Calculated properties

Ba2Ti2Ta3O9 (P4/mmm) (element: Ti) was studied in PBEsol, harmonic, where its upper bound over lower bound of the lowest phononic bandgap from DFT-PBEsol (taken as 1 without a gap) equals 1.02, its harmonic ZPVE at the GGA-PBEsol level equals 58.7 meV/atom, its vibrational contribution to the entropy at T = 298 K from DFT-PBEsol equals 347 J/(mol K), its PBEsol harmonic phonon heat capacity CV at 298 K equals 322 J/(mol K), its Ti-projected mean phonon frequency from PBEsol equals 282 cm⁻¹ and its one-dimensional root mean square displacement of titanium atoms at 298 K (PBEsol) equals 0.058 Å. Within PET-OMAD-S (machine-learned potential), ordered Sc₀.₅Al₀.₅N (R3̄m) is found to have an entropy S at T = 298.15 K of 27.22 J/(mol K). LiCu5Be(BF4)F12 (P1) was studied in PET-OMat, harmonic, on a structure that the potential relaxed and DFT didn't, where its upper edge divided by lower edge of the lowest-frequency gap in the phonon spectrum computed with a machine-learning force field (1 without a gap) equals 1.13, its zero-point vibrational energy (ZPVE) from a machine-learning interatomic potential equals 58.5 meV/atom and its vibrational entropy at 298 K by a learned potential equals 569 J/(mol K). B2 HfRu was studied in PBEsol, where its average linear CTE at 300 K equals 6.202 10⁻⁶/K, its mean Gruneisen parameter ⟨γ⟩ (300 K) equals 1.668, its Cp (300 K) equals 48.24 J/(mol K) and its entropy S at T = 298.15 K equals 67.72 J/(mol K). Within PBEsol, harmonic, NaInS₂ (R3̄m) is found to have an upper bound over lower bound of the lowest phononic bandgap from DFT-PBEsol (taken as 1 without a gap) of 1, a harmonic ZPVE at the GGA-PBEsol level of 32.4 meV/atom, a vibrational contribution to the entropy at T = 298 K from DFT-PBEsol of 130.4 J/(mol K) and a PBEsol harmonic phonon heat capacity CV at 298 K of 93.2 J/(mol K). Within PBEsol+DMFT at 600 K with a fixed double counting, paramagnetic, cubic Laves phase LuCo₂ (double counting: fixed, kelvin: 600) is found to have a band gap of the paramagnetic state from DMFT of 0.0 eV, a DMFT quasiparticle mass enhancement m*/mb of 1.7, an electronic specific heat coefficient γ per formula unit from dynamical mean-field theory of 13.1 mJ/(mol K²), a largest PM-state long-lived site magnetic moment along one axis calculated with DMFT of 0.4 μ_B and a maximum root-mean-square z component of the instantaneous local moment in DMFT of 1.51 μ_B. In the lab, LuCo2 (Fd-3m) shows a band gap of 0 eV (a metal, no gap) and a Sommerfeld coefficient of 26.55 mJ/(mol K²) (zero field, at 0 K, low-temperature heat capacity). PrPt₄B (P6/mmm) was studied in r2SCAN+rVV10, harmonic, at constant volume, where its r2SCAN harmonic phonon heat capacity at 298 K equals 137.4 J/(mol K). LaCuGa₃ (I4mm) was studied in PBEsol with the coupling to phonons, where its electronic specific heat coefficient γ equals 5.59 mJ/(mol K²). Experimentally, LaCuGa3 (I4mm) has a Sommerfeld coefficient of 4.2 mJ/(mol K²) (from 2 to 7 K, from the heat capacity, on a polycrystal). Within a learned potential, harmonic, at constant volume, on a structure that the potential relaxed and DFT didn't, Na₂MgGeO₄ (Pc) (element: Na) is found to have a harmonic heat capacity at 298 K by a learned potential of 151.2 J/(mol K). LiMnGeF₇ (P3) was studied in a learned potential, harmonic, at constant volume, on a structure that the potential relaxed and DFT didn't, where its harmonic heat capacity at 298 K by a learned potential equals 200 J/(mol K). Within PBEsol, ScAg2 (I4/mmm) is found to have an entropy S at T = 298.15 K of 113.64 J/(mol K). Within PBEsol, quasi-harmonic to first order, at constant pressure, with the electrons' part, if any, Zr₇Sn (P6̄m2) is found to have a Cp at 300 K (PBEsol) of 200.0 J/(mol K). NbBeSi (P63/mmc) was studied in PBEsol, quasi-harmonic to first order, at constant pressure, where its Cp at 300 K (PBEsol) equals 59.4 J/(mol K). Within PBEsol, quasi-harmonic to first order, at constant pressure, with the electrons' part, if any, ThSbTe (P4/nmm) is found to have a Cp at 300 K (PBEsol) of 75.3 J/(mol K). MoP (P6̄m2) (at 4 gigapascals) was studied in PET-OMAD-S (machine-learned potential), where its average linear CTE at 300 K equals 5.976 10⁻⁶/K, its basal-plane linear expansion coefficient α⊥ at 300 K equals 7.959 10⁻⁶/K, its linear expansion coefficient α∥c at 300 K equals 2.009 10⁻⁶/K, its mean Gruneisen parameter ⟨γ⟩ (300 K) equals 1.641, its Cp (300 K) equals 42.22 J/(mol K) and its entropy S at T = 298.15 K equals 40.74 J/(mol K). ordered Sn₀.₂₅Si₀.₇₅ (P3m1) was studied in PBEsol (remark: doubtful: differences from other cells or methods may come from unequal k-meshes, smearings or other settings), where its average linear CTE at 300 K equals 0.156 10⁻⁶/K, its mean Gruneisen parameter ⟨γ⟩ (300 K) equals 0.022, its Cp (300 K) equals 21.45 J/(mol K) and its entropy S at T = 298.15 K equals 27.69 J/(mol K). Within PBEsol, harmonic, at constant volume, PrCd₃ (Fm3̄m) is found to have a PBEsol harmonic phonon heat capacity CV at 298 K of 98.0 J/(mol K). Within PET-OMAD-S (machine-learned potential), rutile-type OsO₂ is found to have a wavenumber of the lowest-lying optical phonon at the Brillouin zone centre (negative if imaginary) of 153.6 cm⁻¹, an average linear CTE at 300 K of 2.577 10⁻⁶/K, a mean Gruneisen parameter ⟨γ⟩ (300 K) of 0.765, a Cp (300 K) of 54.24 J/(mol K) and an entropy S at T = 298.15 K of 52.50 J/(mol K). When it is measured, the linear thermal expansion coefficient is 2.1 10⁻⁶/K (rutile, in the basal plane, 298 K), the heat capacity is 13.646 cal/(mol K) (298 K) and the standard entropy is 51.882 J/(mol K) (298 K). Be₂AlF₇ (C2/m) was studied in a learned potential, harmonic, at constant volume, on a structure that the potential relaxed and DFT didn't, where its harmonic heat capacity at 298 K by a learned potential equals 170 J/(mol K). ZrBeP (P6₃/mmc) was studied in PBEsol, quasi-harmonic to first order, at constant pressure, with the electrons' part, if any, where its Cp at 300 K (PBEsol) equals 61.5 J/(mol K). Within r2SCAN+rVV10, harmonic, NaAuSe (Pnma) (element: Na) is found to have an ω_upper/ω_lower of the lowest phonon gap (r2SCAN, 1 if none) of 1.27, an E_ZPE (r2SCAN) of 21.2 meV/atom, an entropy of lattice vibrations at 298 K at the r2SCAN level of 139.5 J/(mol K), a sodium phonon band centre ωav (r2SCAN) of 127 cm⁻¹, a ⟨F⟩_Na (r²SCAN) of 25 N/m and an RMS displacement of Na along one axis at 0 K (r2SCAN) of 0.0846 Å. Within r2SCAN+rVV10, harmonic, at constant volume, TeO₂ (P4̄2₁m) is found to have a r2SCAN harmonic phonon heat capacity at 298 K of 58.8 J/(mol K). Measurements on TeO2 (P41212) find a heat capacity of 66.5 J/(mol K) (298 K). Within PBEsol, harmonic, Hf2CoCuSn2 (I-42d) (element: Sn) is found to have an upper bound over lower bound of the lowest phononic bandgap from DFT-PBEsol (taken as 1 without a gap) of 1.08, a harmonic ZPVE at the GGA-PBEsol level of 29.9 meV/atom, a vibrational contribution to the entropy at T = 298 K from DFT-PBEsol of 202.8 J/(mol K), a Sn-projected mean phonon frequency from PBEsol of 151 cm⁻¹, a mean force constant of Sn (PBEsol) of 174 N/m and a one-dimensional root mean square displacement of tin atoms at 0 K (PBEsol) of 0.0326 Å. Within a learned potential, harmonic, on a structure that the potential relaxed and DFT didn't, NaCa₄B₃O₉ (Pm) is found to have an upper edge divided by lower edge of the lowest-frequency gap in the phonon spectrum computed with a machine-learning force field (1 without a gap) of 1.26, a zero-point vibrational energy (ZPVE) from a machine-learning interatomic potential of 88.0 meV/atom and a vibrational entropy at 298 K by a learned potential of 303 J/(mol K).